Calculated properties

[r2SCAN] ScTa5C4 (space group C2/m, monoclinic): formation enthalpy = -0.65 eV per atom
[r2SCAN] SrZrV2O8 (space group P-3m1, trigonal): K/μ = 2.71, longitudinal sound velocity = 5.61 km s⁻¹, v_t = 2.79 km s⁻¹, Debye velocity = 3.13 km s⁻¹, θ_Debye = 372 K, κ_min = 0.99 W/(m·K)
[r2SCAN+rVV10 shifted to the HSE06 gap] Bi2TeSe2 (space group R3m, rhombohedral): n(E ⊥ c) at 589 nm = 6.23, refractive index for 589 nm light polarised parallel to the c-axis = 5.25
[PET-OMat-S (machine-learned potential)] Mo2VSi6 (space group C222, orthorhombic) (remark: without LO-TO splitting): highest Γ-point phonon frequency = 434 1/cm
[r2SCAN shifted to the HSE06 gap] Tl2Hg3F8 (space group C2/m, monoclinic): static refractive index n(0) = 1.77, electronic contribution to the dielectric constant = 3.14, n at 589 nm = 1.84, birefringence in the long-wavelength limit = 0.009, birefringence value (Δn) at λ = 589 nm = 0.029, Abbe's number = 14
[r2SCAN] BaAl2O4 (space group P6322): cell volume per atom = 14.9 Å^3/atom [observed: volume = 14.82 Å³/atom (diffraction)]
[PBE0] malayaite (CaSnSiO5): static dielectric constant = 16.6 [observed: static permittivity = 11.4 (polycrystal, microwave dielectric measurement)]
[r2SCAN] RuIr3O8 (space group Immm) (remark: without LO-TO splitting): highest Γ-point phonon frequency = 759 1/cm
[r2SCAN] ScFeP (space group P-62m, hexagonal): R at λ = 450 nm = 46 %, R at λ = 550 nm = 46 %, R at λ = 633 nm = 48 %, R at λ = 650 nm = 48 %
[r2SCAN] Ag2BeSiO4 (space group I-4, tetragonal): cell volume per atom = 11.1 Å^3/atom
[r2SCAN] TaVGe (space group P-62m): R at λ = 450 nm = 55 %, R at λ = 550 nm = 58 %, R at λ = 633 nm = 56 %, R at λ = 650 nm = 57 %
[r2SCAN] MgNbO3 (space group R3c, rhombohedral): formation enthalpy = -2.79 eV per atom
[r2SCAN+rVV10] KBaSb (space group P63/mmc): calculated smallest valence-to-conduction band separation at the same k-point = 0.94 eV
[r2SCAN+rVV10] TaTe3 (space group P21/m, monoclinic): Ta-5d N(E_F) per eV per Ta atom = 0.40, Te-5s N(E_F) per eV per Te atom = 0.005, Te-5p N(E_F) per eV per Te atom = 0.096
[GW (G0W0 from PBE)] CrRu3 (space group Pm-3m, cubic): calculated electronic band gap = 0.00 eV
[r2SCAN] Ca2La2Pt3 (space group R-3m, rhombohedral): N(E_F) = 0.71 per eV per atom
[r2SCAN + SOC] Mg2Sn3O8 (space group P63mc), electrons: max. power factor/τ (T = 300 K) = 2.3 ×10¹⁰ W/(m K² s), max. power factor/τ (T = 600 K) = 6.3 ×10¹⁰ W/(m K² s), max. power factor/τ (T = 900 K) = 11 ×10¹⁰ W/(m K² s)
[r2SCAN] Zn (space group R-3m): interband part of Im ε(ω) at a photon energy of 3 eV = 13, interband part of Im ε(ω) at a photon energy of 5 eV = 2.0
[a dielectric-dependent hybrid + SOC] interface of La0.5Bi0.5Sc0.75Y0.25O3 with PbHf0.25Sn0.75O3 on La0.5Bi0.5Sc0.75Y0.25O3(001) (remark: this method failed a lab check: barrier for electrons): CBO (PbHf0.25Sn0.75O3 − La0.5Bi0.5Sc0.75Y0.25O3) = -0.304 eV
[r2SCAN] RuZnP (space group Pnma, orthorhombic): ρλ product along the least favorable axis = 33.7 ×10⁻¹⁶ Ω m²
[r2SCAN] YFeIrSi2 (space group I-4m2), (100) surface, 6.0 Å film (remark: doubtful): spin polarisation near the Fermi level = 1.09 %
[r2SCAN+rVV10] Cs3Ca2MgCl9 (space group P-3m1, trigonal), for T = 300 K: lattice thermal conductivity κ_L = 0.90 W/(m·K), isotopically pure lattice thermal conductivity = 0.91 W/(m·K), phonon thermal conductivity κ_ph in grains of size 100 nm = 0.83 W/(m·K), phononic thermal diffusivity = 0.66 mm²/s, constant-volume volumetric heat capacity ρc_v = 1.36 MJ/(m³ K), mode-heat-capacity-weighted average anharmonic linewidth as a percentage of frequency = 7.6
[r2SCANh] T2-MgAl2C2 (space group P-3m1): cell volume per atom = 11.3 Å^3/atom [observed: volume = 11.49 Å³/atom (298 K, diffraction)]
[HSE06] Zn2MnTa2O8 (space group C2/c), (010) surface, ending in 2 O over Zn2MnO2 (out of Zn2MnTa2O2), 2 Ta (out of Zn2MnTa2O2) and 4 O, from the bulk band edges: E_vac − E_CBM = 1.97 eV
[SevenNet-l3i5 (machine-learned potential)] PbSiGe6C2 (space group Pmm2, orthorhombic), superlattice with 2/2 periodicity: cell volume per atom = 19.2 Å^3/atom
[HSE06] Ca2MgPd3Sb4 (space group P-4m2, tetragonal): calculated electronic band gap = 0.00 eV
[r2SCAN] K2SiO2(NH2)2 (space group P21/c, monoclinic): pressure derivative of the band gap = 181 meV/GPa, calculated dE_g/d ln V = -5.40 eV, calculated V(∂E_g^dir/∂V) = -5.08 eV, modulus of hydrostatic compression = 29.8 GPa
[PBEsol] YAP (YAlO3), under biaxial strain of -2.4% in the (001) plane: lowest optical phonon frequency at Γ (imaginary shown as negative) = 130.4 1/cm, average high-frequency dielectric constant = 4.184, static refractive index n(0) averaged over directions = 2.046 [observed: unstrained YAlO3 (Pnma): refractive index = 1.95 (single crystal, at 370 nm, Ce-activated); unstrained YAlO3 (orthorhombic distorted perovskite (Pbnm), Pnma): electronic permittivity = 3.625 (single crystal, along b, 300 K, spectroscopic ellipsometry)]
[r2SCAN-L] Co2Al2Sn (space group P-3m1, trigonal): formation enthalpy = -0.24 eV per atom
[r2SCAN] FeAl2 (space group Pnma, orthorhombic): ⟨q_Bader⟩(Fe) = -2.27 e, ⟨q_Bader⟩(Al) = 1.14 e
[PBEsol] Pd3Au4Cu (space group C2/m, monoclinic), (010)-oriented surface, film thickness 10.0 Å: work function = 5.29 eV
[r2SCAN] Sr2La2O5 (space group Cmce): number of electrons in occupied 5d states per La atom = 1.2, occupied La 5d band center relative to the valence band maximum = -1.83 eV, number of electrons in occupied 4f states per La atom = 0.2, occupied La 4f band center relative to the valence band maximum = -1.03 eV, number of electrons in occupied 2p states per O atom = 5.0, occupied O 2p band center relative to the valence band maximum = -1.23 eV